Computed values

TiRuGe (P-62m) by r²SCAN => average volume per atom 14.9 Å³/atom
Sc8Zr2ZnIn (I4/mmm) by r²SCAN => softest optical mode frequency at q = 0 (negative if unstable) 73.35 1/cm
CaSe2O5 (Pbca) by r2SCAN shifted to the HSE06 gap => photon energy hν at the 1 per micron onset of direct absorption 5.20 eV, theoretical onset–gap separation (E_onset − E_gap) 0.30 eV, photon energy hν at the 10 per micron onset of direct absorption 5.56 eV, direct optical absorption coefficient α at λ = 589 nm 0.00 per μm, ideal solar cell efficiency for a 0.5 μm thick absorber with direct absorption only 0.0 %
SrFe2IrO6(O2) (P-1) by r2SCAN+U => number of electrons in occupied 3d states per Fe atom 5.7, occupied Fe 3d band center relative to the Fermi level -6.39 eV, number of electrons in occupied 5d states per Ir atom 6.0, occupied Ir 5d band center relative to the Fermi level -5.39 eV, number of electrons in occupied 2p states per O atom 4.9, occupied O 2p band center relative to the Fermi level -3.85 eV
Ce3Au3Sb4 (I-43d) by HSE06 => theoretical energy gap 0.91 eV [experimental value: band gap = 0.07 eV (polycrystal, optical reflectivity)]
V2Se9 (C2/c) by r2SCAN+rVV10 => hole effective mass along a direction 5° from [101] 2.7 mₑ, hole effective mass along a direction 20° from [10−1] 10 mₑ, m*h,b 17 mₑ
Cs8HfMo6O24 (C2/m) by r²SCAN => mean Bader basin volume V_Bader of Cs 34.6 Å^3, mean Bader basin volume V_Bader of Hf 10.2 Å^3, mean Bader basin volume V_Bader of Mo 11.4 Å^3, mean Bader basin volume V_Bader of O 18.5 Å^3
HgSnBiAs (I212121) by r²SCAN => average volume per atom 33.1 Å³/atom
(10-12) Hf2ZrC3 surface (P-3m1), terminated by Hf2ZrC3 over Hf2ZrC3 by r²SCAN => work function 4.10 eV
Sc4ZrZn (P4/mmm) by r²SCAN => product of resistivity and electron mean free path along the least favourable axis 21.4 ×10⁻¹⁶ Ω m²
Rb3Rh2Br9 (P63/mmc) by r2SCAN+rVV10 => F_vib(50 K) 19 meV/atom, F_vib(100 K) 11 meV/atom, F_vib(200 K) -19 meV/atom, F_vib(298 K) -60 meV/atom, F_vib(600 K) -232 meV/atom, F_vib(1000 K) -519 meV/atom
amorphous ZrO2–WO3 (83 mol% ZrO2, 17 mol% WO3) by r2SCAN+rVV10 (remark: a learned potential made the glass) => ion-clamped dielectric constant 4.56, total static dielectric constant 22.9